Ionization potential
- Ac: 5.38 eV
- Lr: 4.96 eV